Calculated properties

(100)-oriented ScTe surface [Fm-3m, no. 225]; r2SCAN+rVV10; surface energy per unit area: 0.43 J m⁻²
CsRb2YBr6 [P21]; HSE06; calculated Eg (direct): 5.86 eV
BeCa2P2 [I-42d, no. 122]; HSE06; average volume per atom: 19.7 Å^3/atom
(11-20)-oriented EuGe2-type CaSi2 surface, slab thickness = 5.8 Å; LDA; work function φ: 4.25 eV
AlCRuW [P-6m2, no. 187]; PBEsol (remark: without LO-TO splitting); highest-frequency Γ mode without LO–TO splitting: 670 cm^-1
Ag2IF·H2O [P2_1, no. 4]; r2SCAN+D4; ΔEf: -0.90 eV/atom
cassiterite (O2Sn); LDA; reciprocal of the direction-averaged inverse hole effective mass: 1.375 mₑ
LiF [Cmc21]; r2SCAN; net magnetization: 0.00 μ_B/atom
AlCu2Ti [P2/m, no. 10], constrained to the NiCu2Al lattice; PBEsol; average nearest-neighbour interatomic distance: 2.480 Å; mean Ti-site bond distance (CN = 12): 2.554 Å
OsO2F [P4/mmm]; r2SCAN+rVV10; ΔEf: -1.25 eV/atom
Hf2NSn MAX phase [P6_3/mmc, no. 194]; PBE; density: 12.04 g/cc; E_hull (compound itself excluded from the hull): 23 meV atom⁻¹; cohesive energy: 6.30 eV/atom; electronic DOS g(EF): 0.40 per eV per atom
CsPbBiF6 [Cmcm]; r2SCAN; density: 6.52 g/cc; E_hull (compound itself excluded from the hull): 24 meV atom⁻¹; cohesive energy: 3.90 eV/atom
rocksalt CaSe, uniaxial strain ∥ [001]: +1.5%; GW (G₀W₀@PBE); calculated smallest valence-to-conduction band gap at the same k-point: 4.628 eV [experiment: unstrained CaSe (NaCl type, Fm-3m): smallest direct gap 4.9 eV (single crystal, 2 K, direct gap at X point)]
AlNaO4Si [I-4, no. 82]; HSE06; net magnetization: 0.00 μ_B/atom
CdZn3O4 [P-43m]; PBE (remark: doubtful: the gap is so narrow that the bands may be inverted); reciprocal of the direction-averaged inverse hole effective mass: 0.197 mₑ
hcp Ti, under 6 GPa pressure; PBEsol; ρ(300 K): 47.3 μΩ·cm [experiment: Ti (α hcp, P63/mmc) at ambient pressure: resistivity 42 μΩ cm]
CoScSi2 [R-3m, no. 166]; r2SCAN; net magnetization: 0.00 μ_B/atom
anatase (O2Ti), under 7.5 GPa pressure; PBEsol (remark: without LO-TO splitting); highest-frequency Γ mode without LO–TO splitting: 648 cm^-1 [experiment: O2Ti (anatase, I41/amd) at ambient pressure: highest zone-centre phonon 639 cm⁻¹ (powder, Raman)]
ClK, under 4 GPa pressure; GW (G₀W₀@PBE); calculated band gap Eg: 8.54 eV [experiment: ClK (rock salt, Fm-3m) at ambient pressure: band gap 8.7 eV (mostly low-temperature values)]
Al2MgO4 spinel [Fd-3m, no. 227], biaxial ε∥ = -1.5%, (001) plane; PBE0@PBE; calculated smallest valence-to-conduction band gap at the same k-point: 7.929 eV
Ge3Sn [P-4m2]; PBEsol; C44: 45.71 GPa; isotropic Poisson ratio (VRH): 0.241; empirically estimated Vickers hardness: 5.554 GPa; vL (polycrystal): 4.450 km s⁻¹; transverse wave speed cT in a polycrystalline solid: 2.599 km s⁻¹; elastic-constant Debye temperature TD: 290.9 K
CNTaTi [P4/mmm, no. 123]; MACE-MPA-0 (machine-learned potential) (remark: without LO-TO splitting); highest-frequency Γ mode without LO–TO splitting: 476 cm^-1
HfIP [Pmmn, no. 59]; r2SCAN+D4; average volume per atom: 29.5 Å^3/atom
orthoferrite EuFeO3 [Pnma]; r2SCAN+U; average volume per atom: 11.6 Å^3/atom [experiment: volume 11.57 Å³/atom (diffraction)]